Calculated properties

triclinic Ba2As6O11 in P1, p-type conduction / HSE06 + spin-orbit coupling / highest power factor over relaxation time (300 K) 5.6 ×10¹⁰ W/(m K² s) / highest power factor over relaxation time (600 K) 6.7 ×10¹⁰ W/(m K² s) / highest power factor over relaxation time (900 K) 7.0 ×10¹⁰ W/(m K² s)
hexagonal gallium(II) selenide in P-6m2 / r2SCAN and r2SCAN+rVV10 / electronic permittivity 6.86 / ionic permittivity 2.11 / refractive index 2.62 / birefringence 0.332 / reflectance below the gap 0.200 / electronic polarisability 7.74 Å³ per formula unit; vs experiment: electronic permittivity 7.1 (ε, single crystal, in the basal plane, 298 K, 0.8-1.1 um, reflectance), refractive index 2.993 (at 630 nm, in the basal plane, quoted from Abdullaev 1975), size of the birefringence 0.34 (hexagonal, P-6m2, approximate)
delafossite silver gallium oxide in R-3m / hybrid DFT (HSE06) / theoretical band gap 2.02 eV; vs experiment: band gap 2.38 eV (α, delafossite)
rhombohedral lead sesquioxide in R-3 / DFT (r2SCAN) / static dielectric constant 12.8; vs experiment: Pb2O3 (P21/c): static permittivity 15 (powder, 300 K, dielectric measurement)
quartz (silicon dioxide) in P3221, defect pair of C substituting for O and Mg substituting for Si / hybrid DFT (HSE06) (remark: C_O–Mg_Si(-4) may not be converged) / binding energy (positive if they attract) (C_O(-2) + Mg_Si(-2) → C_O–Mg_Si(-4)) -3.93 eV
trigonal K3Mg3Al5Ir4O24 in P312 / r2SCAN+rVV10 / formation energy -1.97 eV/atom
C16H12F4N2 in P21/c / r2SCAN+rVV10 / mean electron effective mass 2.80 m_e
rhombohedral Ga2AlCrO6 in R3 / r2SCAN+U / Curie Weiss temperature -5.0 K
rhombohedral Ta2VFe3 in R-3m / PET-OMat-S (machine-learned potential) / shear modulus (Hill average) 77.54 GPa / Young's modulus (Hill average) 203.8 GPa / elastic constant C11 314.5 GPa / elastic constant C12 137.2 GPa / elastic constant C13 118.6 GPa / elastic constant C33 275.0 GPa
tetragonal Zr3Zn4Se in I4/mcm / DFT (r2SCAN) / states at the Fermi level 0.62 per eV per atom
monoclinic CdHg2MgS4 in Cm / hybrid DFT (HSE06) / density 5.537 g/cm³ / mean distance to the nearest neighbour 2.504 Å / lattice constant a 13.72 Å / lattice constant b 4.148 Å / lattice constant c 7.135 Å / β of the conventional cell 100.2 °
AlB2-type zirconium diboride / BEEF-vdW / formation energy -1.02 eV/atom; vs experiment: formation enthalpy -279 kJ/mol (298 K, calorimetry)
monoclinic BaGaNbO5 in C2/c / DFT (r2SCAN) / quadrupole coupling size (Ga) 6.54 MHz / highest NQR line (Ga) 3.75 MHz / field gradient Vzz (Nb) 6.52 ×10²¹ V/m² / field gradient's asymmetry (Nb) 0.80 / quadrupole coupling size (Nb) 50.5 MHz / highest NQR line (Nb) 7.96 MHz
Heusler Ru2NbGa in Fm-3m / DFT (r2SCAN) / colour CIELAB (L*) 79 / colour CIELAB (a*) 1 / colour CIELAB (b*) -4 / colour CIELAB (C*) 4
2H-germanium, (10-11)-oriented surface, Ge-terminated, with Ge and Ge beneath / DFT (r2SCAN) / work function 4.68 eV; vs experiment: Ge (diamond, Fd-3m): work function 4.56 eV (293 K, photoelectric)
trigonal Li2Ta2SeS3 in P3m1, +0.75% uniaxial strain parallel to [1-100] / DFT (r2SCAN) / lowest optical phonon at the zone centre (negative if imaginary) 44.02 cm⁻¹ / mean electronic relative permittivity 11.22 / long-wavelength refractive index (mean over directions) 3.350
Ti3N2 in R-3c, interstitial O / DFT (r2SCAN) (remark: with one N atom pushed out of its site) / volume that one added O atom takes up 2.0 Å³
Ba2Au5Sb3 in Ibam / r2SCAN+rVV10 / volume 25.6 Å³/atom
orthorhombic Mg5SSe4 in Immm / DFT (PBEsol) / static dielectric constant 17.6
Rb2CeNb2O7 in Cmcm / r2SCAN+U / field gradient Vzz (Rb) 2.63 ×10²¹ V/m² / field gradient's asymmetry (Rb) 0.19 / quadrupole coupling size (Rb) 8.49 MHz / highest NQR line (Rb) 4.27 MHz / field gradient Vzz (Nb) -4.42 ×10²¹ V/m² / field gradient's asymmetry (Nb) 0.24
trigonal Cs2PbMnBr6 in P-3m1 / r2SCAN+U+rVV10 / field gradient Vzz (Mn) 0.32 ×10²¹ V/m² / field gradient's asymmetry (Mn) 0.00 / quadrupole coupling size (Mn) 2.55 MHz / highest NQR line (Mn) 0.766 MHz / field gradient Vzz (Br) -10.7 ×10²¹ V/m² / field gradient's asymmetry (Br) 0.25
monoclinic Sr3Co2O6 in C2/c / r2SCAN+U / electrons per atom (filled shells, Co 3d) 7.0 / band centre from the valence band top (filled shells, Co 3d) -3.24 eV / electrons per atom (filled shells, O 2p) 5.2 / band centre from the valence band top (filled shells, O 2p) -2.28 eV
La2Pt8B in Amm2 / DFT (r2SCAN) / field gradient Vzz (La) -5.04 ×10²¹ V/m² / field gradient's asymmetry (La) 0.92 / quadrupole coupling size (La) 25.1 MHz / highest NQR line (La) 4.89 MHz / field gradient Vzz (B) 1.24 ×10²¹ V/m² / field gradient's asymmetry (B) 0.48
tetragonal V2Si in I4/mcm, lattice fixed to that of Mo2Si / DFT (PBEsol) / density of states within about 0.2 eV of the Fermi level 1.190 states/eV per atom